Simulation summary

Task: estimate the AM05 result for InAlP2 (P-4m2).
Answer: hole mass (harmonic mean over directions) 0.256 m_e

Q: What does LAK give for Bi2LuAlO6 (P4/mmm, No. 123) (remark: doubtful)?
A: The hole mass (harmonic mean over directions) is 0.601 m_e.

Q: What does DFT (PBEsol) give for K4H3Br (Pm-3m, No. 221) (remark: doubtful)?
A: The hole mass (harmonic mean over directions) is 4.771 m_e.

Q: What does DFT (PBE) give for ordered Hf0.5Ti0.5O2 (R-3m, No. 166) (20 GPa)?
A: The hole mass (harmonic mean over directions) is 0.636 m_e.

Q: What does DFT (PBE) give for lutetium tantalate (LuTaO4) (Pc, No. 7)?
A: The hole mass (harmonic mean over directions) is 2.634 m_e.

Task: estimate the DFT (PBEsol) result for wurtzite AlN (P63mc).
Answer: hole mass (harmonic mean over directions) 0.651 m_e, shear modulus (Hill average) 119.3 GPa, Young's modulus (Hill average) 299.0 GPa, elastic constant C11 379.9 GPa and elastic constant C12 137.2 GPa
In the lab, AlN (P63mc) shows a shear modulus of 126 GPa (ceramic, hot-pressed), a Young's modulus of 310 GPa (ceramic, 99.8% purity), a C11 of 410.5 GPa (single crystal, 300 K) and a C12 of 149 GPa (wurtzite, 298 K).

Q: What does PBE+D3(BJ) give for a two-dimensional (2D) nanosheet of ordered Hf0.5Zr0.5S2 (C2/m, No. 12) (2 layers thick)?
A: The hole mass (harmonic mean over directions) is 0.263 m_e.

Task: estimate the PBE+U result for sodium indate (NaInO2) (R-3m, No. 166) (remark: doubtful).
Answer: hole mass (harmonic mean over directions) 2.518 m_e

Q: What does DFT-LDA give for KAs4O6Br (P6/mmm, No. 191) (lattice fixed to that of KAs4O6Cl) (remark: doubtful)?
A: The hole mass (harmonic mean over directions) is 1.357 m_e.

Task: estimate the DFT-LDA result for zinc-blende boron phosphide (F-43m, No. 216).
Answer: hole mass (harmonic mean over directions) 0.287 m_e

Task: estimate the GLLB-SC result for CaAlSiH (P3m1, No. 156) (-3% biaxial strain in (0001), no Poisson relaxation).
Answer: hole mass (harmonic mean over directions) 0.368 m_e

Task: estimate the GFN1-xTB (tight binding) result for ordered Zr0.25Ti0.75O2 (C222, No. 21) (uniaxial [010] strain of +1%) (remark: doubtful).
Answer: hole mass (harmonic mean over directions) 3.700 m_e

Q: What does TASK give for aluminum arsenide (AlAs) (uniaxial [111] strain of -2%)?
A: The hole mass (harmonic mean over directions) is 0.305 m_e.

Q: What does r2SCAN meta-GGA give for magnesium cyanamide (MgCN2) (R-3m, No. 166) (-1.2% (0001) biaxial strain)?
A: The hole mass (harmonic mean over directions) is 1.147 m_e, the energy relative to the unstrained cell is 2.195 meV/atom and the mean in-plane stress, positive in tension is -2.371 GPa.

Q: What does PBE+D3 give for MgZn3Se4 (Cm)?
A: The hole mass (harmonic mean over directions) is 0.317 m_e and the energy of mixing from ZnSe and MgSe in the P63mc structure is 7.736 meV/atom.

Q: What does DFT (PBEsol) give for 8H-zinc sulphide (-1.2% (0001) biaxial strain)?
A: The hole mass (harmonic mean over directions) is 0.414 m_e, the energy relative to the unstrained cell is 3.045 meV/atom and the mean in-plane stress, positive in tension is -1.969 GPa.
As measured, unstrained ZnS (phase not stated) has a hole mass of 0.58 m_e.

Task: estimate the DFT-LDA result for Zr2N2S (P-3m1) (+2% biaxial strain in the (0001) plane).
Answer: hole mass (harmonic mean over directions) 0.428 m_e

Q: What does r2SCAN meta-GGA give for zinc oxide (ZnO) (2.5 GPa)?
A: The hole mass (harmonic mean over directions) is 0.562 m_e.
In experiments on ZnO (P63mc) at ambient pressure, the hole mass is 0.59 m_e (overall value).

Task: estimate the DFT (PBEsol) result for orthorhombic ZnSiN2 (Pna21) (+0.75% uniaxial strain along [100]).
Answer: hole mass (harmonic mean over directions) 1.167 m_e, energy relative to the unstrained cell 0.535 meV/atom and uniaxial stress, positive in tension 2.341 GPa

Q: What does DFT (PBE) give for ordered Ga1.5Al0.5O3 (R3, No. 146) (+1.5% (0001) biaxial strain)?
A: The hole mass (harmonic mean over directions) is 1.706 m_e, the energy relative to the unstrained cell is 5.801 meV/atom and the mean in-plane stress, positive in tension is 6.549 GPa.

Task: estimate the DFT (PBE) result for CsLaHfZrO6 (Amm2) (2 + 2 superlattice).
Answer: hole mass (harmonic mean over directions) 1.482 m_e

Task: estimate the DFT (PBEsol) result for zinc-blende InP (F-43m) (+2.4% uniaxial strain along [110]).
Answer: hole mass (harmonic mean over directions) 0.100 m_e, shear modulus (Hill average) 32.14 GPa, Young's modulus (Hill average) 82.55 GPa, energy relative to the unstrained cell 3.708 meV/atom and uniaxial stress, positive in tension 2.009 GPa
When unstrained InP (F-43m) is measured, the Young's modulus is 89 GPa. When unstrained InP (zincblende, F-43m) is measured, the hole mass is 0.6 m_e and the shear modulus is 36.5 GPa (isotropic polycrystal average).

Task: estimate the r²SCAN+D3(BJ)-ATM result for gallium nitride (GaN) (+1.5% biaxial strain in (0001), no Poisson relaxation).
Answer: hole mass (harmonic mean over directions) 0.420 m_e, energy relative to the unstrained cell 7.703 meV/atom and mean in-plane stress, positive in tension 7.041 GPa
Measurements on unstrained GaN (wurtzite, P63mc) find a hole mass of 0.8 m_e.

Q: What does LDA (VWN) give for ordered Mg0.5Zn0.5S0.5Se0.5 (P3m1, No. 156)?
A: The hole mass (harmonic mean over directions) is 0.488 m_e.

Q: What does MS2 give for ordered Si0.5Sn0.5O2 (P-4m2, No. 115)?
A: The hole mass (harmonic mean over directions) is 1.523 m_e.

Q: What does DFT (PBEsol) give for zirconium silicate (ZrSiO4) (I4_1/amd, No. 141)?
A: The hole mass (harmonic mean over directions) is 2.355 m_e, the shear modulus (Hill average) is 101.6 GPa, the Young's modulus (Hill average) is 264.3 GPa, the elastic constant C11 is 406.1 GPa and the elastic constant C12 is 68.03 GPa.
Measurements on it find a shear modulus of 109.3 GPa (single crystal, 295 K, Voigt-Reuss-Hill average of measured adiabatic elastic constants), a Young's modulus of 195 GPa (zircon, 298 K), a C11 of 423 GPa (zircon) and a C12 of 70.3 GPa (zircon).

Q: What does DFT (PBE) give for ordered Cd0.6Zn0.4S (R3m, No. 160) (uniaxial [11-20] strain of +1%)?
A: The hole mass (harmonic mean over directions) is 0.366 m_e, the energy relative to the unstrained cell is 0.340 meV/atom and the uniaxial stress, positive in tension is 0.569 GPa.

Q: What does DFT (PBE) give for ScAl2N3 (I-4m2, No. 119) (lattice fixed to that of GaAl2N3)?
A: The hole mass (harmonic mean over directions) is 1.702 m_e.

Q: What does DFT (PBEsol) give for a two-dimensional (2D) nanosheet of Sb2SeTe2?
A: The hole mass (harmonic mean over directions) is 0.288 m_e.

Q: What does DFT (PBEsol) give for Ag3TaSe2Te2 (Cmm2, No. 35)?
A: The hole mass (harmonic mean over directions) is 0.455 m_e, the shear modulus (Hill average) is 11.90 GPa, the Young's modulus (Hill average) is 30.72 GPa, the Poisson's ratio (Hill average) is 0.291 and the longitudinal speed of sound in a polycrystal is 2.512 km/s.

Task: estimate the mBJ result for LuAlTa2O8 (P2, No. 3).
Answer: hole mass (harmonic mean over directions) 2.323 m_e

Q: What does r2SCAN meta-GGA give for Li4Ti2PbSiO10 (P-4m2, No. 115)?
A: The hole mass (harmonic mean over directions) is 1.649 m_e.